| compound | space group | system | theory | remark | result | observed |
|---|---|---|---|---|---|---|
| VCrAlC | R3m, no. 160 | - | r2SCAN | - | net magnetic moment 0.0 μB per atom | - |
| Nb2NiSe2S4 | C2/m | - | r²SCAN+rVV10 | - | nearest neighbours (Ni–S) 2.18 Å; nearest neighbours (Ni–Se) 2.32 Å; nearest neighbours (Nb–S) 2.47 Å | - |
| PbHfO₃ | C2/m, no. 12 | - | MACE-MPA-0+D3(BJ) (machine-learned potential) | - | formation energy -2.8 eV per atom | - |
| Hf2GaC | R3m | neutral Hf vacancy (site 2 of 2), 28-atom cell | PBEsol | - | density of states within about 0.4 eV of the Fermi level 0.450 states/eV per atom | - |
| K₃Tl₃ZnF₈ | R3̄m, no. 166 | - | r2SCAN | - | field gradient Vzz (K) 3.08 ×10²¹ V/m²; field gradient's asymmetry (K) 0.47; quadrupole coupling size (K) 4.49 MHz; highest NQR line (K) 2.32 MHz; field gradient Vzz (Tl) 11.0 ×10²¹ V/m²; field gradient's asymmetry (Tl) 0.63 | - |
| Pd2RhGe | Fmmm | - | r2SCAN | metallic, and in good metals electrons carry most of the heat | bulk over shear modulus 3.20; longitudinal sound speed 4.87 km/s; transverse sound speed 2.29 km/s; mean sound speed 2.58 km/s; Debye temperature 314 K; minimum lattice thermal conductivity 0.88 W/(m K) | - |
| Dy₂O₃ | Ia3̄, no. 206 | interstitial Mo atom (Moᵢ) | r²SCAN with HSE06 band edges | further charges may be stable | emission width at 300 K (hole capture at charge +2) 0.59 eV | - |
| HfGeTe | P4/nmm, no. 129 | conduction electrons | r²SCAN with spin–orbit coupling | The undoped crystal's own electrons and holes change the coefficient by 10 μV/K or more up to 10²¹ per cm³ at 300 K, up to 10²¹ at 600 K and up to 10²¹ at 900 K, and the second set's often at heavier doping and lower temperature too. Those values, of which some even have their sign reversed, hang on the overlap, and on giving electrons and holes the same relaxation time. r2SCAN can close a real gap. HSE06 gives these bands no gap | Seebeck coefficient at 600 K (doping 1e+18 per cm³) -5 μV/K; Seebeck coefficient at 600 K (doping 1e+19 per cm³) -5 μV/K; Seebeck coefficient at 600 K (doping 1e+21 per cm³) 1 μV/K | - |
| GeSiON2 | P21 | at 600 K | r2SCAN | - | cubic forces at classical thermal displacements percent of harmonic 18; four phonon percent of heat carrying phonons scattering 11; tunnelling percent of conductivity 1 | - |
| hexagonal perovskite Ba₃CaRu₂O₉ | - | neutral interstitial Ca (Caᵢ), supercell size: 30 atoms | evGW0@r²SCAN | not the ground state; doubtful: a missing or small moment may come from starting with too little spin, or none | calculated widest gap near the Fermi level 1.323 eV; calculated gap between filled and empty levels 1.323 eV | - |
| hexagonal La2O3 | P-3m1 | N on O's site next to Zr on La's site | r2SCAN | - | metastable transition level above valence band (+4/+3) 0.81 eV; metastable transition level above valence band (+3/+2) 1.33 eV; metastable transition level above valence band (+2/+1) 1.27 eV; metastable transition level above valence band (+1/0) 1.23 eV; metastable transition level above valence band (0/-1) 4.14 eV; metastable transition level above valence band (-1/-2) 4.19 eV | - |
| Ba2BiTaO6 | R-3 | -2% biaxial strain in the (10-10) plane | PBEsol | - | volume 15 Å³ per atom | - |
| Zn₂TeS | Cm, no. 8 | Cr replacing Zn (Cr_{Zn}), at (0, 0, 0), Wyckoff 2a | r²SCAN with HSE06 band edges | - | emission width at 300 K (hole capture at charge -1) 0.26 eV | - |
| LaMoMnSi₂ | I4̄m2, no. 119 | - | r2SCAN | - | site moments (La) -0.16 μB; site moments (Mo) -0.60 μB; site moments (Mn) 3.37 μB; site moments (Si) -0.05 μB | - |
| CuAu₆Al | I4/mmm, no. 139 | - | r2SCAN | - | resistivity times mean free path along worst axis 16.7 ×10⁻¹⁶ Ω m² | - |
| BaRh₂Sn₂ | P4/nmm, no. 129 | - | r2SCAN | - | nearest neighbours (Rh–Sn) 2.66 Å; nearest neighbours (Ba–Rh) 3.54 Å | - |
| Na8ZrSi6O18 | R-3m | - | r²SCAN shifted to the HSE06 gap | - | refractive index at long wavelengths 1.59; electronic permittivity 2.51; refractive index at 589 nm 1.60; birefringence at long wavelengths 0.009; birefringence at 589 nm 0.009; Abbe number 61 | - |
| Ag2CdSiSeS3 | Cm | - | r²SCAN, of the electrons alone, at long wavelengths | - | refractive index 2.491; birefringence 0.069 | - |
| InGa6As7 | R3m | -2.4% biaxial strain in the (0001) plane | HSE06 | - | volume 23 Å³ per atom | - |
| BaTaO₂N | P4mm, no. 99 | - | HSE06 | - | calculated least direct gap 2.77 eV; calculated band gap with spin-orbit coupling 2.58 eV; calculated least direct gap with spin-orbit coupling 2.74 eV | BaTaO2N (alloy, Pm-3m): band gap 1.87 eV (diffuse reflectance) |
| La2Zr2O7 | Fd-3m | La on Zr's site | DD-RSH-CAM | - | transition level above valence band (+3/+2) 1.07 eV; transition level below conduction band (+3/+2) 5.66 eV; transition level above valence band (-1/-2) 5.80 eV; transition level below conduction band (-1/-2) 0.93 eV | - |
| C₁₁H₁₂Cl₂N₆O | P1̄, no. 2 | - | r²SCAN+rVV10 shifted to the HSE06 gap | - | refractive index at long wavelengths 1.81; electronic permittivity 3.28; refractive index at 589 nm 1.86; birefringence at long wavelengths 0.332; birefringence at 589 nm 0.383; Abbe number 20 | - |
| PbSeO₃ | R3m, no. 160 | - | HSE06, on the structure from r²SCAN+rVV10 | - | electronic permittivity in HSE06 4.18 | - |
| Co₃PtGa₅ | R3m, no. 160 | (101̄7) surface | r2SCAN | - | surface energy 1.3 J/m² | - |